r2SCAN+rVV10 run on RbNa₂AcI₆ [R3] finished: average Bader charge of Rb = 0.84 e, average Bader charge of Na = 0.87 e, average Bader charge of Ac = 2.07 e, average Bader charge of I = -0.77 e
r2SCAN+U run on 2H-barium manganese trioxide [P6₃/mmc] finished: volume = 13.7 Å3/atom [measured: volume = 13.54 Å³/atom (diffraction)]
PBEsol run on TiRuFeAl [F4̄3m], Cu_{Ru} defect, 1 in 8 finished: substitution energy = 0.70 eV
HSE06 run on Fe2Sb2SeS [P-1] finished: mixing energy relative to FeSbSe and FeSbS in the P21/c structure = 10.64 meV atom⁻¹
r2SCAN+rVV10 run on zirconium trisulfide (001) covered by tetragonal germanium dioxide (100) finished: ideal work of separation = 0.25 J/m², shortest distance across the interface = 3.06 Å, interface dipole Δ = 0.11 eV
HSE06 run on BaNd₂O₄ [Pnma] (remark: 4f levels left out) finished: calculated Eg^dir = 4.54 eV
r2SCAN run on niobium monophosphide [I4₁md] finished: ε2 at 3 eV excluding the intraband (Drude) term = 16, ε2 at 5 eV excluding the intraband (Drude) term = 16
r2SCAN run on Gd₄Al₄O₁₁ [Pm] finished: Curie point = 8.9 K, magnetic transition temperature from mean-field theory (MFT) = 19 K, TCW = -8.9 K, magnon bandwidth W = 2.9 meV
r2SCAN run on Mg₃IrZn₂ [P2/m] finished: elastic stiffness C12 = 81.0 GPa, elastic stiffness C22 = 126 GPa, elastic stiffness C23 = 63.5 GPa, elastic stiffness C33 = 167 GPa
DD-RSH-CAM run on monoclinic diarsenic tritelluride, Hf_{As} defect, site 4i at 0.29 0 0.86 finished: ε(1+/0) − Ev = 0.63 eV, Ec − ε(1+/0) = 0.00 eV
r2SCAN run on Bi3Ru3O11 [Pn-3] finished: average ruthenium spin moment with its induced spin polarisation included = 0.90 μ_B
r2SCAN run on Sr₂ScRhO₅ [Cmc2₁] finished: band gap pressure coefficient = 1.8 meV/GPa, calculated change in band gap per unit volumetric strain = -0.16 eV, calculated aV (lowest direct gap) = -0.01 eV, K = 85.8 GPa
r2SCAN+rVV10 with HSE06 band edges run on InSiSe₃ [C2/m], V_{Se} defect, site 4i at 0.31 0 0.39, in the growth that favours it most (remark: further charges may be stable; From another starting structure this defect rearranged the whole cell, so a lower form exists, its energies are upper limits, and its levels may be wrong) finished: defect formation energy E^f for a mid-gap Fermi level = 1.31 eV
HSE06 run on Cu₂ZrSTe₂ [C2/m] finished: calculated min. direct gap = 1.102 eV
r2SCAN run on Re₇Mn₂Cu [P6̄m2] finished: volume = 14.4 Å3/atom
r2SCAN+rVV10 run on Ba₂Ag₂AsP [P6̄m2] finished: mh (∥ ab) = 0.15 mₑ, effective hole mass along the crystallographic c axis = 0.95 mₑ
HSE06 run on MgAl₄S₇ [Pmn2₁] finished: calculated Eg = 4.06 eV
r2SCAN run on CaScMg [P4/nmm] finished: density of states at the Fermi level = 0.59 per eV per atom
r2SCAN run on Li₂PbUO₆ [R3] finished: nearest-neighbour bond length d(Li–O) = 1.98 Å, nearest-neighbour bond length d(U–O) = 2.07 Å, nearest-neighbour bond length d(Pb–O) = 2.15 Å
r2SCAN run on SrGaAl [P4/nmm] finished: 4s-projected electron count per Ga site in the occupied bands = 1.3, centroid of the occupied Ga 4s PDOS (EF = 0) = -6.19 eV, 4p-projected electron count per Ga site in the occupied bands = 2.8, centroid of the occupied Ga 4p PDOS (EF = 0) = -2.42 eV, 3p-projected electron count per Al site in the occupied bands = 2.1, centroid of the occupied Al 3p PDOS (EF = 0) = -3.75 eV
r2SCAN+U run on GdMnTeO₆ [C2/c] finished: μ_Gd = 6.87 μ_B, μ_Mn = 3.37 μ_B
r2SCAN run on ordered PdSe₀.₂₅S₀.₇₅ [P1̄] finished: mixing energy relative to PdSe and PdS in the P42/m structure = 3.797 meV atom⁻¹
r2SCAN run on Ti2Pd2Sn [R-3m] finished: nearest-neighbour bond length d(Ti–Pd) = 2.71 Å, nearest-neighbour bond length d(Pd–Sn) = 2.78 Å
r2SCAN shifted to the HSE06 gap run on LiLaGeO₄ [Pbcn] finished: lowest photon energy with direct absorption coefficient α_dir ≥ 1 μm⁻¹ = 6.35 eV, calculated absorption onset relative to the band gap = 0.13 eV, lowest photon energy with direct absorption coefficient α_dir ≥ 10 μm⁻¹ = 6.85 eV, direct absorption coefficient at 589 nm = 0.00 per μm, ideal solar cell efficiency η (thickness L = 0.5 μm, direct absorption) = 0.0 %
r2SCAN run on CeCu₆O₈Cl [Fm3̄m] finished: formation energy from the elements = -1.32 eV per atom
r2SCAN+D3 run on rutile SnO2 [P42/mnm] finished: c33 = 444 GPa, c44 = 101 GPa, c66 = 209 GPa [measured: C33 = 449.6 GPa (cassiterite (rutile structure), 298 K), C44 = 103.1 GPa (single crystal, 300 K), C66 = 207 GPa (single crystal, ultrasonic pulse superposition)]
r2SCAN and r2SCAN+rVV10 run on CH₃N₄NaO₂ [P2₁/c] finished: static εr = 4.1
r2SCAN+rVV10 run on Cs₂ZrI₅Br [I4mm] finished: n-type DOS effective mass = 2.4 mₑ, NC (300 K) = 9.6e+19 per cm³, energy distance from the lowest conduction band to the next = 0.05 eV, hole effective mass = 1.2 mₑ, hole DOS mass mdh = 3.0 mₑ, effective density of states in the valence band at 300 K = 1.3e+20 per cm³
r2SCAN run on TiPtIn₂ [Cmcm] finished: Drude plasma frequency = 2.66 eV, rms Fermi velocity ⟨v_F²⟩^(1/2) = 4.24 ×10⁵ m/s, resistivity–mean free path product (ρλ) = 31.6 ×10⁻¹⁶ Ω m², smallest principal plasma frequency = 2.16 eV, largest intraband plasma frequency = 3.34 eV, ρ0λ along the best axis = 21.4 ×10⁻¹⁶ Ω m²
r2SCAN + spin-orbit coupling run on SrCaPdO₃ [Imm2] finished: hole-band spin splitting = 7 meV, conduction-band spin splitting = 2 meV, CB spin-splitting coefficient α = 0.29 eV Å
r2SCAN+U+rVV10 run on Np₂VCl₈ [C2/m] finished: Np-projected spin moment magnitude from a calculation with spin-orbit coupling = 3.53 μ_B, V-projected spin moment magnitude from a calculation with spin-orbit coupling = 2.49 μ_B, net spin magnetic moment including spin–orbit interaction = 4.76 μB per formula unit
MS-PBEl run on Hf₂TiZr₆Ag₃ [Cmmm], +1.5% biaxial strain in the (001) plane finished: calculated Eg = 0.00 eV